At the r2SCAN+U level, CaCrP2O7 (P-1) (absolute temperature 600 K) shows an a-axis lattice thermal conductivity of a single 100 nm grain of 1.9 W m-1 K-1, a κ_L along b in a single 100 nm grain of 2.5 W m-1 K-1 and an intragrain lattice thermal conductivity along c for a grain size of 100 nm of 1.6 W m-1 K-1.
According to DD-r2SCANH, Sr4BiBr5 (C2/m) has a theoretical min. direct gap of 2.703 eV.
According to DFT (r2SCAN), Ca2In6Ga (Cmmm) has an interband part of Im ε(ω) at a photon energy of 3 eV of 9.4 and an interband part of Im ε(ω) at a photon energy of 5 eV of 3.3.
At the DFT (r2SCAN) level, SrAl2As2 (P6_3/mmc) shows an energy above the convex hull of 48 meV atom⁻¹, a cohesion energy of 3.76 eV per atom and a D_calc of 3.91 g/cm³.
According to DFT (r2SCAN), W2Rh (Fd-3m) (cell parameters taken from Cr2Rh) has a lowest Γ-point phonon frequency excluding acoustic modes (imaginary reported as negative) of 15.61 cm-1.
According to hybrid DFT (HSE06), marcasite-type FeP2 (Pnnm) has a theoretical VBM–CBM gap of 1.6 eV. When it is measured, the band gap is 0.37 eV.
According to PBEsol+DMFT at 600 K, ZrVO4 (P2/c) has a DMFT magnetic-ion character of the band-edge states (lesser of the two edge values, 0 if there is no gap or a broad band defines it) of 81 %.
According to r2SCAN+rVV10 with HSE06 band edges, S on O's site in C17H17NO4Zn (C2) (site 4c at 0.21 0.33 0.33, in equilibrium with the phases into which the crystal would decompose) has an E_form at the VBM (q = +1) of 1.79 eV, an E_form at the VBM (q = 0) of 1.38 eV and an E_form at the VBM (q = -1) of 6.83 eV.
At the hybrid DFT (HSE06) level, V2MoSe6 (C2/m) shows a largest unsigned sphere-projected magnetic moment among vanadium sites of 1.19 Bohr magnetons.
At the DFT (r2SCAN) level, Pd5AlSe (P4/mmm) shows a reflectance (λ = 450 nm) of 56 %, a reflectance (λ = 550 nm) of 59 %, a reflectance (λ = 633 nm) of 67 % and a reflectance (λ = 650 nm) of 68 %.
According to r2SCAN+U, Ca2V(PO4)(P2O7) (P2_1/c) has a spin splitting between the valence band edges of 1.27 eV and an energy separation between the spin-up and spin-down conduction band minima of 1.27 eV.
According to DFT (r2SCAN), Ti5Ru (P6_3/mmc) has an average volume per atom of 17 Å3/atom.
At the DFT (LDA) level, RuCuAl6 (Fm-3m) shows a VRH shear modulus G of 28.48 GPa, an E_VRH of 79.84 GPa, an elastic constant C11 of 218.3 GPa, an elastic constant C12 of 94.02 GPa, an elastic constant C44 of 15.86 GPa and an isotropic Poisson ratio (VRH) of 0.402.
At the DFT (r2SCAN) level, Ca3Ag4Sn2 (C2/m) shows a lightness in the CIE L*a*b* color space of 82, an a* value of -5, a color parameter b* of 3 and a C* (CIELAB color) of 6.
At the DFT (r2SCAN) level, BaPd2H4 (I4_1/a) shows a ρλ figure of merit along the worst transport axis of 37.8 ×10⁻¹⁶ Ω m².
At the DFT (r2SCAN) level, TiSnF6 (P1) (remark: without LO-TO splitting) shows an ω_max(Γ) of 680 cm-1.